Calculated properties

[Stillinger-Weber (force field)] HgTe [P4_2/mnm, no. 136]: volume = 36.3 Å³ per atom [measured: HgTe (F-43m): volume 33.85 Å³/atom (diffraction)]
[r2SCAN+U] Ti4CaO8 [C2/m, no. 12]: hole effective density of states (Nv) at 300 K = 2.8e+20 per cm³, splitting between the top valence band and the next same-spin band = 0.04 eV
[r²SCAN] SnAl2Ir2RhY3 [Amm2, no. 38]: ratio of absorption cross-section to particle volume for a small sphere suspended in water at wavelengths of 400 to 700 nm = 14 μm²/μm³, ratio of absorption cross-section to particle volume for a small sphere suspended in water at wavelengths of 700 to 1350 nm = 5.9 μm²/μm³
[TPSS] Cu2Sr2SSeF2 [P4mm, no. 99]: calculated band gap E_g = 1.48 eV
[r2SCAN+U+rVV10] MnTl2BrCl3 [Immm, no. 71]: Mn spin moment magnitude (with SOC) = 4.41 Bohr magnetons
[PBEsol + SOC] NiAs-type NiPo: electron-phonon coupling parameter λ_ep = 0.43, proportion of the total e-ph coupling strength λ carried by the three lowest-lying branches = 32 %, critical temperature for superconductivity = 0.34 K, superconducting Tc from anisotropic theory = 0.43 K, McMillan superconducting critical temperature = 0.39 K, Allen-Dynes superconducting critical temperature = 0.40 K
[BEEF-vdW] Ni3CoFe [R3m, no. 160], at 16 GPa: net spin moment = 1.19 μB per atom
[r2SCAN+rVV10] amorphous Zr77Al23 oxynitride with 28% N (remark: a learned potential made the glass; this method failed its lab check; its conductivities tend to be low): κ at 300 K in the Allen-Feldman model = 0.997 W/m·K, thermal diffusivity coefficient at 300 K = 0.413 mm²/s
[r²SCAN] Sc4YLa3O12 [Pm, no. 6]: conduction-band effective mass = 1.60 mₑ
[r²SCAN] Al7Au2Y3 [R-3m, no. 166]: real part of the dielectric constant at a wavelength of 633 nm = 0.38, dielectric loss factor ε″ at 633 nm wavelength = 28
[r²SCAN] PtCoMo2 [Pmm2, no. 25]: total DOS at the Fermi energy calculated with SOC = 0.48 per eV per atom
[MACE-MPA-0 (machine-learned potential)] Ag3Na3Sb2 [R-3m, no. 166], -1% uniaxial deformation along [0001]: minimum optical phonon frequency ω_min at the Γ point (imaginary modes negative) = 43.39 cm^-1
[r2SCAN+rVV10] zero-dimensional perovskite SnCs4Br6: square root of the c-axis mean-square displacement (MSD) of Cs at 298 K = 0.174 angstrom, √⟨u_⊥c²⟩ of Cs at 298 K = 0.190 angstrom, square root of the c-axis mean-square displacement (MSD) of Sn at 298 K = 0.139 angstrom, √⟨u_⊥c²⟩ of Sn at 298 K = 0.148 angstrom, square root of the c-axis mean-square displacement (MSD) of Br at 298 K = 0.178 angstrom, √⟨u_⊥c²⟩ of Br at 298 K = 0.183 angstrom
[r2SCAN+rVV10] C6H4CuN6O4 [C2/m]: principal EFG component V_zz at the Cu site = -7.48 ×10²¹ V/m², quadrupole asymmetry parameter for copper = 0.02, absolute value of eQV_zz/h at the copper nucleus = 39.8 MHz, highest NQR transition frequency for Cu = 19.9 MHz
[r²SCAN] Bi2Sr2O2Se3 [C2/m, no. 12]: centre of the most intense infrared absorption band = 507 cm^-1, intensity of the strongest IR band = 1466 km/mol, total integrated IR intensity = 5207 km/mol, highest polar longitudinal optical phonon frequency = 572 cm^-1
[r2SCAN + SOC] VPO4 [Pnma, no. 62]: magnetocrystalline anisotropy constant = 0.11 MJ/m³, E_MAE = 0.048 meV per magnetic atom
[HSE06] SrO-SiO2-Ta2O5 glass (40.4 mol% SiO2 and 6.4 mol% Ta2O5, balance SrO) (remark: a learned potential made the glass): calculated electronic gap counting tail states = 5.340 eV
[r²SCAN] AuFe4Zr [F-43m, no. 216]: imaginary dielectric function ε_2 (interband only) at 3 eV = 13, imaginary dielectric function ε_2 (interband only) at 5 eV = 8.8
[AMSET (on r2SCAN's bands)] As2SO8 [Cc, no. 9], wavelength: 266, thickness: 1200, diameter: 40, bias: 3, gap: HSE06, bands: semilocal: μ_n (photodiode) = 26.4 cm²/Vs, hole mobility in the photodiode = 4.0 cm²/Vs
[r2SCAN+U] KMgUBr6 [P-31c]: U spin moment magnitude (with SOC) = 2.68 Bohr magnetons, net spin moment with SOC = 2.90 μB per formula unit
[r²SCAN] Li2Cs2GeO4 [P-1, no. 2] (remark: without LO-TO splitting): highest-frequency Γ mode without LO–TO splitting = 756 cm^-1
[r2SCAN+rVV10] orthorhombic WP2(010)/zircon GdVO4(110) junction: minimum atom–atom distance between film and substrate = 1.65 angstrom, interface dipole = 0.28 eV
[r²SCAN] InAg2Mg [Fm-3m, no. 225]: ratio of absorption cross-section to particle volume for a small sphere suspended in water at wavelengths of 400 to 700 nm = 9.1 μm²/μm³, ratio of absorption cross-section to particle volume for a small sphere suspended in water at wavelengths of 700 to 1350 nm = 6.3 μm²/μm³
[r2SCAN+rVV10] La8Si3Te4S [R-3m]: 5s orbital population per Te atom (occupied states) = 1.6, band center ε_5s − E_F of occupied Te states = -11.70 eV, 5p orbital population per Te atom (occupied states) = 4.4, band center ε_5p − E_F of occupied Te states = -3.42 eV, 3p orbital population per S atom (occupied states) = 4.6, band center ε_3p − E_F of occupied S states = -4.27 eV
[r²SCAN] Pb2HgSeTe2 [I4/mmm]: density of states within about 0.2 eV of the Fermi energy = 0.170 states/eV per atom
[r2SCAN+rVV10] SrAsSe2F [P4/nmm, no. 129]: energy above hull (E_hull) = 58 meV per atom, cohesive energy (E_coh) = 4.03 eV/atom, ρ_calc = 5.16 g/cm^3
[r²SCAN] CeZn2 [Imma]: reflectivity (450 nm) = 53 %, reflectivity (550 nm) = 59 %, reflectivity (633 nm) = 62 %, reflectivity (650 nm) = 62 %
[PBEsol] CoRhRuMo [Pm, no. 6], neutral Co on the Mo site (site 1 of 2), 32 atoms/cell: density of states within about 0.4 eV of the Fermi energy = 0.932 states/eV per atom, electron spin polarization in an energy window around E_F = 1.57 %, total magnetization of the cell = 3.571 Bohr magnetons, maximum local spin moment = 1.439 Bohr magnetons
[r²SCAN] Pt6Ni3V [P2_1/m, no. 11]: total DOS at the Fermi energy calculated with SOC = 0.90 per eV per atom, cohesive energy E_c including the spin-orbit interaction = 5.17 eV/atom
[r2SCAN and r2SCAN+rVV10] ordered Mg0.5Hg0.5Se0.5S0.5 [R3m, no. 160]: n_o = 2.632, refractive index n_c (E ∥ c) = 2.438
[r2SCAN+rVV10] Tb2CeK3S6 [C2/m, no. 12] (remark: 4f levels left out): energy above hull (E_hull) = 4 meV per atom, ρ_calc = 4.02 g/cm^3, total magnetization excluding the 4f moments of terbium = 1 μB per formula unit
[r²SCAN] NpYCa2N4 [P2/m, no. 10]: calculated band gap E_g = 0.33 eV